| crystal | space group | system | method | atomic volume [Å3/atom] | experimental value |
|---|---|---|---|---|---|
| CsBi2ClF6 | C2/m | - | r2SCAN+rVV10 | 18 | - |
| SiSe | C2/m | - | r2SCAN+rVV10 | 26 | - |
| antifluorite lithium telluride | - | at 3 GPa | PET-OMat-S (machine-learned potential) | 21 | Li2Te (Fm-3m) at ambient pressure: volume 22.93 Å³/atom (diffraction) |
| ordered HfGe0.5Si0.5O4 | No. 119 | - | r2SCAN | 11 | - |
| KO (potassium peroxide) | No. 194 | - | MACE-MPA-0 (machine-learned potential) | 19 | KO (Cmce): volume 19.10 Å³/atom (diffraction) |
| YP2O6F | No. 12 | - | r2SCAN | 14 | - |
| ordered Cd0.25Zn0.75S0.5Te0.5 | No. 35 | +1% uniaxial strain along [001] | PBEsol | 25 | - |
| C | Fd-3m | +1.6% uniaxial strain along [001] | PET-OMAD-S (machine-learned potential) | 6 | unstrained C (Fd-3m): volume 5.67 Å³/atom (293 K, diffraction) |
| RbAlTe2 | No. 122 | - | r2SCAN | 38 | - |
| LiZrSn | No. 194 | no spin | r2SCAN | 20 | - |
| La4Zn3Sb8 | No. 111 | - | r2SCAN+rVV10 | 27 | - |
| Cu3Pt | No. 44 | - | MACE-MPA-0 (machine-learned potential) | 13 | - |
| BaSiO3 | R-3 | - | r2SCAN | 17 | - |
| VMo2B6 | No. 166 | - | PET-OMAD-S (machine-learned potential) | 8 | - |
| Na2MnIn | F-43m | - | r2SCANh | 23 | - |
| TlFeO2 | No. 155 | - | r2SCAN | 16 | - |
| rock-salt cadmium oxide | - | at 4 GPa | r2SCAN | 13 | CdO (Fm-3m) at ambient pressure: volume 12.95 Å³/atom (diffraction) |
| ScAlO3 (scandium aluminate) | No. 161 | - | r2SCAN | 10 | ScAlO3 (Pnma): volume 9.30 Å³/atom (293 K, diffraction) |
| ZB indium phosphide | - | at 4 GPa | PBE | 25 | InP (F-43m) at ambient pressure: volume 25.03 Å³/atom (diffraction) |
| rock-salt titanium nitride | - | - | PBEsol | 9 | volume 9.49 Å³/atom (diffraction) |
| Cs2TlIrCl6 | No. 225 | - | PBEsol | 30 | - |
| Ti4WSb | No. 65 | - | r2SCAN | 17 | - |
| ordered CsTa0.5Nb0.5Te3 | No. 225 | - | r2SCAN | 34 | - |
| BaS3 (barium trisulfide) | No. 113 | - | PBEsol | 24 | BaS3 (P21212): volume 24.16 Å³/atom (diffraction) |
| Tl2CaO2 | R-3m | - | r2SCAN | 20 | - |
| ZrGa3 | I4/mmm | - | r2SCAN | 17 | volume 17.21 Å³/atom (diffraction) |
| Li4CuZnO4 | Pmm2 | - | r2SCAN | 10 | - |
| 3C-SiC | F-43m | - | PBE | 10 | volume 10.35 Å³/atom (diffraction) |
| wurtzite zinc oxide | No. 186 | - | PBE | 12 | volume 11.90 Å³/atom (293 K, diffraction) |
| U6Ni6Sb5As3 | R3 | - | r2SCAN+rVV10 | 20 | - |
| tetragonal lead titanate | - | - | PBEsol | 13 | volume 12.62 Å³/atom (298 K, diffraction) |
| CdFeF6 | C2 | - | r2SCAN+U | 13 | - |